Calculated properties

HSE06 hybrid DFT run on monoclinic BaAgSe₂O₆ in #15 finished: theoretical lowest direct bandgap = 2.28 eV
r2SCAN meta-GGA run on tetragonal Cu₂YGdO₂Te₂ in #99 finished: number of electrons in occupied 3d states per Cu atom = 9.8, barycentre of the filled part of the Cu 3d band referenced to the valence band edge Ev = -2.52 eV, number of electrons in occupied 2p states per O atom = 4.9, barycentre of the filled part of the O 2p band referenced to the valence band edge Ev = -4.61 eV, number of electrons in occupied 5s states per Te atom = 1.7, barycentre of the filled part of the Te 5s band referenced to the valence band edge Ev = -11.91 eV
r2SCAN meta-GGA run on paranatrolite (Na₂Al₂Si₃O₁₀·3H₂O) finished: shear modulus μ = 27.9 GPa, elastic modulus = 70.6 GPa, Poisson coefficient = 0.27, D_calc = 2.29 g/cm3, bulk modulus (K) = 47.8 GPa, AU = 0.99; vs experiment: Na2Al2Si3O10(H2O)3 (paranatrolite): density = 2.2 g/cm³ (calculated from X-ray cell)
r2SCAN+U shifted to the HSE06 gap run on CaNi2RuO6 in R3 finished: refractive index in the long-wavelength limit = 2.75, ε_inf = 7.59, n at 589 nm = 2.02, long-wavelength birefringence = 0.303, birefringence at 589 nm = 1.400, direct absorption onset at α = 1 μm⁻¹ = 1.88 eV
r2SCAN+rVV10 run on amorphous Sn58In42 oxide (remark: a learned potential made the glass) finished: material density = 6.63 g/cm3
r2SCAN+SOC run on triclinic Fe-Ni-Rh compound FeNi₇Rh₂ in #2 finished: spin-only saturation magnetization μ₀M_s = 1.01 T
rev-vdW-DF2 run on triclinic Sb₂SnSe₅ in #1, -2.4% biaxial strain in the (001) plane finished: theoretical Eg (direct) = 1.274 eV
r2SCAN+U run on monoclinic CaFe₃F₉ (calcium iron fluoride) in #11 finished: Ca-site Vzz = -0.98 ×10²¹ V/m², EFG asymmetry (Ca) = 0.31, abs(CQ) for Ca = 0.965 MHz, highest NQR transition frequency for Ca = 0.205 MHz
r2SCAN+rVV10 run on triclinic C₁₀H₈Cl₂F₄Hg₂O₂ in #2 finished: energy above the convex hull = 314 meV atom⁻¹, atomisation energy per atom = 4.42 eV per atom, D_calc = 3.44 g/cm3, spin-orbit-corrected formation energy per atom = -0.522 eV per atom
SevenNet-0 (machine-learned potential) run on orthorhombic Ni-Au-In compound NiAuIn in #74 (remark: doubtful: it relaxed to a cell whose proportions differ from the given one's by over 8%) finished: lowest Γ-point phonon frequency excluding acoustic modes (imaginary reported as negative) = 12.61 cm⁻¹
HSE06+SOC run on tetragonal La₂ZnTi₂O₈ (lanthanum zinc titanium oxide) in #115, CB electrons finished: Seebeck coefficient α for a doping density of 1e+18/cm³ at 600 K = -626 μV/K, Seebeck coefficient α for a doping density of 1e+19/cm³ at 600 K = -428 μV/K, Seebeck coefficient α for a doping density of 1e+20/cm³ at 600 K = -230 μV/K, Seebeck coefficient α for a doping density of 1e+21/cm³ at 600 K = -57 μV/K
r2SCAN+rVV10 with HSE06 band edges run on tetragonal Ag₂InGaSe₄ (silver indium gallium selenide) in #82, Si_Ga, in the growth that favours it most finished: energy of formation for net charge +1 with the electron chemical potential at the VBM = -0.18 eV, energy of formation for net charge 0 with the electron chemical potential at the VBM = 0.99 eV
r2SCAN+U+rVV10 run on monoclinic Cs₂Cu₂MnCl₆ (cesium copper manganese chloride) in #12 finished: electron effective mass along a direction 4° from [100] = 0.35 mₑ, electron effective mass along the b axis = 0.36 mₑ, electron effective mass at 4° from the normal to the ab plane = 0.45 mₑ
r2SCAN meta-GGA run on zinc-blende GaSb in F-43m, Zn on Ga's site next to a vacancy of Sb (remark: v_Sb can rearrange into a lower defect) finished: Eb for (Zn_Ga–V_Sb)× from Zn_Ga′ + V_Sb• (energy released on pairing) = 0.57 eV
BLYP run on θ-copper dialuminide in #140 finished: isotropic shear modulus = 27.2 GPa, orientation-averaged Young's modulus = 73.3 GPa, aggregate Poisson's ratio = 0.348, stiffness matrix element C11 = 142 GPa, stiffness matrix element C12 = 54.4 GPa, stiffness matrix element C13 = 50.1 GPa; vs experiment: shear modulus = 41.4 GPa (4.2 K, ultrasonic pulse-echo), Young's modulus = 103 GPa, Poisson's ratio = 0.34
r2SCAN+rVV10 run on glassy Te-Sb-Se-Ge (30 at.% Sb, 19 at.% Se and 17 at.% Ge, balance Te) (remark: a learned potential made the glass; its conductivities tend to be high) finished: minimum thermal conductivity κ_min at room temperature from the Cahill model = 0.26 W/mK, κ_min (Cahill-Pohl, high-T limit) = 0.27 W/mK, longitudinal elastic wave speed = 2.33 km/s, vT = 1.26 km/s